[r²SCAN] MgNa₂O₄Si in Pc: conduction-band effective mass along b = 0.45 m₀, electron m* at 15° relative to the a–b plane normal = 0.46 m₀, m_e* at 15° from a = 0.47 m₀
[Meep, on r2SCAN+U with the gap of HSE06] FeGe₂LiO₆ in C2/c: wire-grid PER at 193 nm = 13.1 dB, 193 nm transmittance as a wire-grid polarizer = 47 %
[r2SCAN+rVV10] Cs₂GeP₂ in Ibam: conduction-band effective mass = 0.98 m₀
[r²SCAN] Ca-Rh-Ga compound Ca₃Rh₇Ga₂ in R-3m: electric field gradient V_zz at Ga = -11.5 ×10²¹ V/m², EFG asymmetry parameter η at the Ga site = 0.00, Ga quadrupolar coupling constant C_Q (absolute value) = 47.4 MHz, highest Ga NQR frequency = 23.7 MHz
[HSE] ZrO₂ (zirconium oxide), Ta hopping between interstitial positions, monoclinic, +2 charge state, unpaired electrons: 1 (remark: this method missed its lab check): migration energy E_m parallel to [1 0 1] = 2.61 eV
[r²SCAN] Y6RhSe5 in C2/m: magnetization = 0.022 T, spin polarisation P(E_F) = -35 %
[r²SCAN] Ti-Mo-Pd compound Ti₂MoPd in Fm-3m, neutral V_Ti, vs. pure elements, 32 atoms/cell: defect formation enthalpy ΔH_f = 3.62 eV
[r²SCAN] Sc-Pd-In compound Sc₂Pd₄In₃ in P-3m1: elastic tensor component C11 = 181 GPa, elastic tensor component C12 = 105 GPa, elastic tensor component C13 = 69.3 GPa, elastic tensor component C33 = 200 GPa, elastic tensor component C44 = 25.3 GPa, elastic tensor component C14 = 23.1 GPa
[LC-ωPBE] BaCuFTe in P4/nmm, based on the r2SCAN crystal structure: theoretical min. direct gap = 6.23 eV; vs expt.: band gap 2.3 eV
[rVV10] BiSb3S4Te2 in Cm, +1% uniaxial strain along [010]: mean atomic volume = 28.4 Å^3/atom
[r2SCAN with HSE06 band edges] reidite (ZrSiO4) in I41/a, N on O's site (remark: further charges may be stable): (3+/2+) level relative to the valence band maximum = 0.96 eV, (3+/2+) level's depth below the conduction band minimum = 5.02 eV, (2+/+) level relative to the valence band maximum = 1.26 eV, (2+/+) level's depth below the conduction band minimum = 4.72 eV, (+/0) level relative to the valence band maximum = 1.30 eV, (+/0) level's depth below the conduction band minimum = 4.68 eV
[rVV10] HfZr3O8 in P422: mean atomic volume = 11.5 Å^3/atom